DFT results

Within PET-MAD-S 1.6 (machine-learned potential), Ta6Cd3Ag (space group Amm2) is found to have a formation energy of 0.1 eV per atom.
rhombohedral Ga1 Ni2 Y1 (space group R-3m, No. 166) was studied in r2SCAN-L (remark: doubtful: it includes the strain energy of another functional's geometry), where its formation energy equals -0.5 eV per atom.
Within r2SCAN, tetragonal Al3 Cu2 Ir2 (space group I4mm, No. 107) is found to have a formation energy of -0.6 eV per atom.
Within r2SCAN, rhombohedral Na8 O18 Si6 Zr1 (space group R-3m, No. 166) is found to have a formation energy of -2.8 eV per atom.
Within r2SCANh, L12 Pd<sub>3</sub>Pb is found to have a formation energy of -0.4 eV per atom. In the lab, it shows a formation enthalpy of -118.4 kJ/mol, or -0.3068 eV/atom (high-temperature direct synthesis calorimetry).
Within r2SCAN, orthorhombic Ir1 Nb2 V1 (space group Ama2, No. 40) is found to have a formation energy of -0.5 eV per atom.
tetragonal Hf4 Ni3 P8 (space group P-4m2, No. 115) was studied in r2SCAN, where its formation energy equals -1.0 eV per atom.
Within r2SCAN, Ca2MgZn2 (space group Cmmm) is found to have a formation energy of -0.2 eV per atom.
Within r2SCAN, TaW2Ge (space group P42/n) is found to have a formation energy of 0.0 eV per atom.
Within r2SCAN, PdAg2Au3 (space group P21/m) is found to have a formation energy of -0.1 eV per atom.
orthorhombic Cs1 Li2 Na2 Rb3 Te4 (space group Fmm2, No. 42) was studied in PET-OMat-S (machine-learned potential), where its formation energy equals -1.0 eV per atom.
tetragonal BeO (beryllia) (space group I4/m, No. 87) was studied in RPA@r2SCAN, where its formation energy equals -3.0 eV per atom. Experiment gives BeO (wurtzite, P63mc) a formation enthalpy of -609.6 kJ/mol (298 K).